First-principles data

We ran r²SCAN+rVV10 on cubic platinum(111) with a hexagonal magnesium(0001) overlayer and found that its work of separation is 3.87 J/m2, its shortest nearest-neighbor distance across the interface is 2.47 angstrom and its work function difference (Mg minus Pt) is -1.97 eV.

We ran r²SCAN+rVV10 with HSE06 band edges on cubic boron phosphide (110) covered by orthorhombic silver thiophosphate (100) and found that its hole barrier from Ag₃PS₄ into BP is -0.69 eV and its electron barrier from BP into Ag₃PS₄ is -0.34 eV.

We ran r²SCAN+rVV10 on BaCeS3 (Pnma) and found that its energy difference between the first and second conduction bands is 0.00 eV, its hole effective mass is 2.7 m₀, its hole density-of-states effective mass is 5.1 m₀, its effective DOS N_v (T = 300 K) is 2.9e+20 per cm³ and its splitting of the top two valence bands is 0.00 eV.

When La3MnGaS7 (P63) is calculated with r2SCAN, the modulus of elasticity in shear is 30.1 GPa, the Young's modulus is 77.5 GPa, the Poisson ratio is 0.28, the volumetric mass density is 4.59 g/cc, the bulk modulus (K) is 59.0 GPa and the universal anisotropy factor A_U is 0.69.

We ran r²SCAN+U+rVV10 on trigonal Cl₆Cs₂LiV (P3̄m1) and found that its energy above the hull (EAH) is 0.0 meV/atom and its volumetric mass density is 3.37 g/cc.

When BeZn3Te4 (P-4m2) is calculated with r2SCAN (remark: doubtful: two programs disagree under PBEsol), the extraordinary minus ordinary refractive index is 0.006.

When antisite Al on the Si sublattice in triclinic Al₂Ru₃Si₃ (P1̄) (site 2i at 0.46 0.58 0.65, in the growth that favours it most) is calculated with r²SCAN with HSE06 band edges, the formation energy ΔE_f with the Fermi level at the center of the bandgap is -0.12 eV.

We ran r2SCAN on monoclinic O₃RuSr (C2/m) and found that its mean atomic volume is 12.8 Å³/atom. Experiment gives O3RuSr (Pnma) a volume of 12.08 Å³/atom (diffraction).